First-principles data

1. SrCa2Zn6 (P6/mmm, #191): r2SCAN meta-GGA mean ε2 over 800–2500 nm (interband only, no Drude term) 23
2. Ni2PdSn2 (P3m1, #156): DFT (PBEsol) formation energy per atom -0.37 eV per atom
3. YCo3O6 (C2/m, #12): GW (G0W0 from r2SCAN) calculated energy gap 2.69 eV
4. MnFeOTe (P21/m), at 300 K: r2SCAN meta-GGA (remark: metallic, and in good metals electrons carry most of the heat; the lattice part leaves out scattering by electrons, so may be too high) κL 2.9 W/m-K, κ_lat without phonon-isotope scattering 2.9 W/m-K, lattice thermal conductivity at a grain size of 100 nm 2.1 W/m-K, thermal diffusivity of the lattice 1.5 mm²/s, ρc_v 1.94 MJ/(m³ K), specific-heat-weighted anharmonic phonon linewidth in percent of frequency 2.9
5. hexagonal Mg (0001)/hexagonal NbSi2 (0001) stack: r2SCAN+rVV10 interface separation energy 1.98 J/m², closest atomic contact across the interface 2.63 angstrom, CPD -0.280 eV
6. Sc2CHF (P3m1): r2SCAN+rVV10 bulk modulus 128 GPa
7. CaPdSi2Ge (I4mm, #107): r2SCAN+rVV10+SOC formation energy per atom -0.51 eV per atom
8. MoSeTe/WSTe van der Waals heterostructure: r2SCAN+rVV10 with HSE06 band edges (remark: this method failed a lab check: barrier for holes) VBO (WSTe relative to MoSeTe) 0.362 eV
9. Al5C3N (P6_3/mmc, #194): r2SCAN + spin-orbit coupling Seebeck coefficient S (undoped, DOS scattering, 900 K) -1018 μV/K
10. Ta5Mo3 (P4/mmm, #123), neutral vacant Ta site (site 3 of 3), 32-atom host supercell: rMS-RPBEl electronic density of states near the Fermi level (within about 0.4 eV) 0.948 states/eV per atom
11. ordered Sr0.5Ca1.5Ag3Al (R3m, #160): r2SCAN+SOC V/N 22.0 Å3/atom
12. ScTi2Al3 (Imma, #74): r2SCAN meta-GGA principal component of the electric field gradient at the scandium site -0.30 ×10²¹ V/m², scandium electric field gradient (EFG) asymmetry parameter 0.26, magnitude of CQ(Sc) 1.59 MHz, position of the highest-frequency peak in the scandium NQR spectrum 0.338 MHz
13. Ti2VSi2Ge (Cmmm), neutral Si vacancy, 36-atom cell, from the pure elements: r2SCAN meta-GGA ΔEf 1.94 eV
14. Co2Pd2Ni5, slab model of the (100) surface, roughly 10 angstroms thick, using the ordered phase's crystallographic axes, outermost cobalt atoms replaced by iron: r2SCAN meta-GGA electronic density of states near the Fermi level (within about 0.2 eV) 0.890 states/eV per atom, electron spin polarization in an energy window around EF -67.44 %, maximum atom-resolved spin moment 3.358 μ_B
15. Sb2SeS2 (R-3m, #166), positive charge carriers (holes): r2SCAN + spin-orbit coupling (remark: The undoped crystal's own electrons and holes change the coefficient by 10 μV/K or more up to 10¹⁸ per cm³ at 600 K and up to 10¹⁹ at 900 K, and the second set's often at heavier doping and lower temperature too. Those values, of which some even have their sign reversed, hang on the gap, and on giving electrons and holes the same relaxation time. r2SCAN usually makes a gap too narrow. HSE06 gives these bands a gap of 0.76 eV) Seebeck coefficient at 900 K and a carrier concentration of 1e+19 cm⁻³ 347 μV/K, Seebeck coefficient at 900 K and a carrier concentration of 1e+20 cm⁻³ 352 μV/K, Seebeck coefficient at 900 K and a carrier concentration of 1e+21 cm⁻³ 167 μV/K
16. cubic LaSb (100)/tetragonal HgCdTe2 (001) [zincblende (100)] stack: r2SCAN+rVV10 (remark: this method failed a lab check: work of separation) interface separation energy 0.76 J/m²
17. SrPdAuGa2 (I-4m2, #119): r2SCAN meta-GGA principal component of the electric field gradient at the strontium site -2.83 ×10²¹ V/m², strontium electric field gradient (EFG) asymmetry parameter 0.00, magnitude of CQ(Sr) 20.9 MHz, position of the highest-frequency peak in the strontium NQR spectrum 3.48 MHz, principal component of the electric field gradient at the palladium site 5.76 ×10²¹ V/m², palladium electric field gradient (EFG) asymmetry parameter 0.00
18. Sc4Pt2AgGa (R-3m): r2SCAN meta-GGA (remark: metallic, and in good metals electrons carry most of the heat) bulk-to-shear modulus ratio 2.77, longitudinal acoustic velocity 4.56 km s⁻¹, transverse sound velocity 2.25 km s⁻¹, Debye sound velocity vD 2.53 km s⁻¹, Debye temperature θD 285 K, glass limit of κ_lat 0.72 W/m-K
19. NaAg(CO3)2 (R-3): r2SCAN meta-GGA μ_Ag 0.72 μ_B, μ_O 0.15 μ_B
20. antifluorite dilithium telluride (Fm-3m, #225), (001)-plane biaxial strain: -1%: LC-ωPBE (remark: without LO-TO splitting) highest Γ-point phonon frequency 329 cm-1
21. BiAuOS (C2/m, #12), conduction-band electrons: HSE06 + spin-orbit coupling Seebeck coefficient at 300 K and a carrier concentration of 1e+18 cm⁻³ 33 μV/K, Seebeck coefficient at 300 K and a carrier concentration of 1e+19 cm⁻³ -104 μV/K, Seebeck coefficient at 300 K and a carrier concentration of 1e+20 cm⁻³ -33 μV/K
22. SiO2 (silicon dioxide) (C2, #5), uniaxial strain ∥ [100]: -0.75%: r2SCAN meta-GGA calculated smallest direct gap 6.542 eV; vs experiment: unstrained SiO2 (P42/mnm): optical gap 8.75 eV (single crystal, 290 K, optical absorption threshold)
23. Hf11Nb5N16 (I4mm): DFT (PBEsol) modulus of rigidity (G) 157 GPa, Young's modulus of elasticity 399 GPa
24. RhPd6Au (P4/mmm, #123): r2SCAN meta-GGA g(EF) 1.04 per eV per atom